Simulation summary

Q: What does DFT (r2SCAN) give for tetragonal calcium iridium ruthenium germanide (CaIrRuGe$_2$) (I-4m2, No. 119)?
A: The wavenumber of the lowest-lying optical phonon at the Brillouin zone centre (negative if imaginary) is 128.0 cm^-1.

Task: estimate the DFT (r2SCAN) result for hexagonal scandium manganese germanide (ScMnGe) (P-62m, No. 189).
Answer: Sc root mean square displacement (1D RMSD) at 298 K 0.078 Å, Mn root mean square displacement (1D RMSD) at 298 K 0.081 Å and Ge root mean square displacement (1D RMSD) at 298 K 0.077 Å

Task: estimate the DFT (r2SCAN) result for tetragonal V-Pd-Pt compound V$_2$PdPt (P4/mmm, No. 123).
Answer: second-order elastic constant C$_{11}$ 235 GPa, second-order elastic constant C$_{12}$ 153 GPa, second-order elastic constant C$_{13}$ 155 GPa, second-order elastic constant C$_{33}$ 328 GPa, second-order elastic constant C$_{44}$ 136 GPa and second-order elastic constant C$_{66}$ 174 GPa

Task: estimate the DFT (r2SCAN) result for SrAl2S4 (Fddd) (at 600 K).
Answer: lattice thermal conductivity (κ$_l$) along [100] 2.2 W/m·K, lattice thermal conductivity along [010] 1.8 W/m·K and lattice thermal conductivity along the c axis 1.0 W/m·K

Q: What does DFT (r2SCAN) give for tetragonal Hg$_2$BaO$_2$Cl$_2$ (P4/mbm, No. 127) (T = 300 K)?
A: The median mean free path of heat carriers is 20 nm, the median v$_g$ of heat-carrying phonons is 1.5 km s⁻¹ and the median lifetime of the phonons responsible for heat conduction is 11 ps.

Q: What does DFT (r2SCAN) give for cubic lanthanum palladium silicide (La$_4$Pd$_{12}$Si) (Im-3m, No. 229)?
A: The bulk modulus is 124 GPa.

Q: What does r2SCAN+rVV10 give for monoclinic La$_4$PSeS$_2$ (P2/m, No. 10)?
A: The optical dielectric constant (real part, 633 nm) is 0.46 and the ε″(633 nm) is 1.5.

Q: What does r2SCANh give for ZnGeAsP (I212121)?
A: The net magnetization is 0.00 μB/atom.

Q: What does DFT (r2SCAN) give for hexagonal HfPo (P6$_3$/mmc, No. 194)?
A: The V/N is 25.4 Å³/atom.
In experiments on it, the volume is 23.95 Å³/atom (diffraction).

Q: What does PET-OMAD-S (machine-learned potential) give for tetragonal Zr$_3$C$_2$N (I4/mmm, No. 139)?
A: The elastic tensor component C$_{44}$ is 124.8 GPa, the VRH Poisson's ratio is 0.224, the isotropic aggregate V$_P$ is 7.843 km s⁻¹, the polycrystalline shear wave velocity is 4.678 km s⁻¹ and the Debye temperature from elastic wave velocities is 666.2 K.

Q: What does DFT (r2SCAN) give for anti-ThCr2Si2-type BiGd$_2$O$_2$?
A: The net magnetization is 0.00 μB/atom.

Task: estimate the r2SCAN+SOC result for p-type conduction in orthorhombic lanthanum zirconium sulfide (La$_2$ZrS$_5$) (Pnma, No. 62).
Answer: maximum S²σ/τ at 300 K 4.6 ×10¹⁰ W/(m K² s), maximum S²σ/τ at 600 K 13 ×10¹⁰ W/(m K² s) and maximum S²σ/τ at 900 K 22 ×10¹⁰ W/(m K² s)

Q: What does DFT (r2SCAN) give for tetragonal magnesium tin antimonide (MgSnSb$_2$) (I-42d, No. 122)?
A: The powder SHG coefficient is 217 pm/V, the d$_{max}$ for E(2ω) ∥ E(ω) is 296 pm/V and the Miller's ratio is 0.168 pm/V.

Task: estimate the DFT (r2SCAN) result for CsCl-type AgLi (Pm-3m, No. 221).
Answer: theoretical E$_{gap}$ 0.00 eV

Task: estimate the DFT (r2SCAN) result for rhombohedral calcium cadmium hafnium oxide (Ca$_3$CdHf$_4$O$_{12}$) (R3, No. 146).
Answer: ΔE$_f$ -3.41 eV atom⁻¹

Task: estimate the DFT (r2SCAN) result for orthorhombic Ba-Au-Sn compound BaAu$_4$Sn (Cmcm, No. 63).
Answer: N(E$_F$) with SOC 0.21 per eV per atom

Task: estimate the r2SCAN+U result for monoclinic zinc iron vanadium oxide (ZnFeVO$_4$) (C2/m, No. 12).
Answer: second-order elastic constant C$_{11}$ 280 GPa, second-order elastic constant C$_{12}$ 137 GPa, second-order elastic constant C$_{13}$ 130 GPa, second-order elastic constant C$_{22}$ 303 GPa, second-order elastic constant C$_{23}$ 125 GPa and second-order elastic constant C$_{33}$ 306 GPa

Task: estimate the r2SCAN+rVV10 result for monoclinic Cs$_2$PS$_4$ (P2$_1$/m, No. 11).
Answer: Drude plasma frequency 2.47 eV, Fermi-surface rms average of v$_F$ 10.2 ×10⁵ m/s, ρ$_{0λ}$ product 81.6 ×10⁻¹⁶ Ω m², smallest intraband plasma frequency 0.03 eV, maximum Drude plasma frequency 4.28 eV and resistivity × MFP along the best axis 27.2 ×10⁻¹⁶ Ω m²

Task: estimate the PBEsol+DMFT result for rhombohedral lanthanum nickel oxide (LaNiO$_3$) (R-3c, No. 167) (uniaxially strained by +2.4% along [1-100]).
Answer: long-time d-shell moment in the paramagnet (maximum over sites) 0.551 μB, largest instantaneous d-electron local moment 1.348 μB and quasiparticle mass renormalisation 2.644

Q: What does DFT (r2SCAN) give for tetragonal europium cobalt germanide (EuCoGe$_3$) (I4mm, No. 107)?
A: The Drude plasma frequency is 2.90 eV, the Fermi-surface rms average of v$_F$ is 3.43 ×10⁵ m/s, the ρ$_{0λ}$ product is 21.0 ×10⁻¹⁶ Ω m², the smallest intraband plasma frequency is 2.70 eV, the maximum Drude plasma frequency is 3.27 eV and the resistivity × MFP along the best axis is 16.6 ×10⁻¹⁶ Ω m².

Task: estimate the DFT (r2SCAN) result for a neutral Vac$_{\mathrm{N}}$ center in triclinic calcium chromium nitride (Ca$_2$CrN$_3$) (P-1, No. 2) (2i site at (0.31, 0.9, 0.49), N-rich conditions).
Answer: formation energy before geometry optimization 3.26 eV and Δμ$_{tot}$ 1 μB

Task: estimate the optB88-vdW result for Sr2Ag (I4/mcm).
Answer: electronic DOS in a window of about ±0.2 eV centered on the Fermi energy 0.859 states/eV per atom

Task: estimate the DFT (LDA) result for a neutral Y vacancy in YAuBi2 (P4/mmm) (32-atom cell).
Answer: electronic DOS in a window of about ±0.4 eV centered on the Fermi energy 0.515 states/eV per atom

Q: What does HSE06+SOC give for p-type conduction in monoclinic CdCu$_2$SiSe$_2$S$_2$ (C2, No. 5)?
A: The maximum S²σ/τ at 300 K is 19 ×10¹⁰ W/(m K² s), the maximum S²σ/τ at 600 K is 55 ×10¹⁰ W/(m K² s) and the maximum S²σ/τ at 900 K is 83 ×10¹⁰ W/(m K² s).